Simulation summary

DFT (r2SCAN) predicts that ordered Zr₀.₂₅Ti₀.₇₅V₂ (No. 8) has an E_form of 0.08 eV atom⁻¹. DFT-PBEsol gives lithium nitrate (LiNO₃) (No. 167) an E_form of -1.08 eV atom⁻¹. Measurements on LiNO3 (R-3c) find a formation enthalpy of -482.9 kJ/mol (298.15 K, National Bureau of Standards evaluation of thermochemical measurements). DFT (r2SCAN) gives Ga₂SrGe₂O₈ (No. 14) an E_form of -2.21 eV atom⁻¹. r²SCAN+rVV10 gives Cs2Si2Se5 (C2/c) an E_form of -1.00 eV atom⁻¹.